First-principles data

Compound & Space group & System & lab value & Theory & Remark & Result \\
\hline
Immm RbO(001) on Ia-3 Lu2O3(110) & - & - & - & r2SCAN+rVV10 & - & work of separation 0.745 J/m^2; shortest nearest-neighbor distance across the interface 2.23 angstrom; interface dipole potential -2.82 eV \\
single-layer zirconium triselenide on a zirconium carbide (100) electrode & - & - & - & r2SCAN+rVV10 & the sheet didn't stay whole & unrelaxed work of adhesion 0.966 J/m^2; height of the monolayer above the substrate surface 3.004 angstrom; WF of the contact 4.145 eV; ΔE_vac on adding the sheet 1.160 eV \\
zirconia covered by crystalline Nb3TiN4, with 7 interfacial O atoms per nm² & - & - & - & r²SCAN & a learned potential made the glass; this method failed its lab check & effective work function (EWF) 5.110 eV \\
B2Na2S5 & Pnma & - & volume = 21.45 Å³/atom (diffraction) & r²SCAN & - & volume 22 Å³/atom \\
CsAuTiSe3 & C2/m & - & - & r2SCAN+rVV10 & - & energy above the convex hull 29 meV/atom; energy of cohesion 4.01 eV per atom; ρ 5.47 g/cc; formation energy E_f calculated with spin–orbit coupling (SOC) -1.065 eV per atom \\
ZrAl2Ge & I4/mmm & - & - & GGA-PBEsol & - & electronic DOS in a window of about ±0.2 eV centered on the Fermi energy 0.415 states/eV per atom; ⟨vF⟩ 5.031 10⁵ m/s; Hill-averaged shear modulus GH 73.70 GPa; Hill Young's modulus EH 181.6 GPa; C11 206.1 GPa; C12 110.0 GPa \\
Cu6Mg5Sc & Cmmm & - & - & r²SCAN & - & DOS(EF) 0.36 per eV per atom \\
Sc2Hf2N3 & C2/m & - & - & r²SCAN & - & unscreened Drude plasma frequency ħω_p 3.05 eV; smallest principal Drude plasma energy ħω_p 2.91 eV; lowest plasmon excitation energy 14.24 eV; solar energy absorption of an opaque layer 50 %; daylight transmission at 10 nm thickness 30 %; hyperbolic bandwidth 0.00 eV \\
ordered Hf0.5Zr0.5O2 & P4/nbm & - & - & r²SCAN & - & electron density-of-states effective mass 0.89 m₀; conduction band effective density of states Nc at 300 K 2.1e+19 cm^-3; energy separation to the next conduction band 0.61 eV; hole effective mass 2.1 m₀; hole density-of-states effective mass 11 m₀; hole effective density of states (Nv) at 300 K 9.5e+20 cm^-3 \\
Hg2Mg3ZnS6 & Cm & - & - & RS-DDH & - & computed band-gap energy 2.3 eV \\
molybdenum (110)/lithium tantalate (11−20) stack & - & - & - & r2SCAN+rVV10 & this method failed a lab check: a work of adhesion's change between two substrates & θc 110 degrees \\
film of Fd-3m silicon (100) on R-3m calcium cyanamide (01-12) & - & - & - & r2SCAN+rVV10 & - & work of separation 0.833 J/m^2; shortest nearest-neighbor distance across the interface 1.93 angstrom; interface dipole potential 2.45 eV \\
Al3O8Pb2Sm & Pn-3m & - & - & r²SCAN & - & electron Fröhlich coupling constant 3.46; stabilisation energy of the electron polaron 159 meV; electron-polaron mass m_pol 1.7 m₀; Fröhlich polaron coupling constant for holes 6.39; effective longitudinal optical phonon frequency 44 meV \\
CrO6PtSn & P42nm & - & - & r²SCAN & - & band gap pressure coefficient 8.5 meV/GPa; computed change in band gap per unit volumetric strain -1.98 eV; computed volume deformation potential of the minimum direct band gap -1.75 eV; normalized volume derivative of the magnetic moment, (V/M)(dM/dV) 1.15; bulk modulus 234 GPa \\
B4CrGd & Pbam & - & - & r²SCAN & - & G 206 GPa; E 460 GPa \\
O5TiW (010) & Cm & 9.4 Å film & - & MS0 & - & surface electron affinity 5.2 eV \\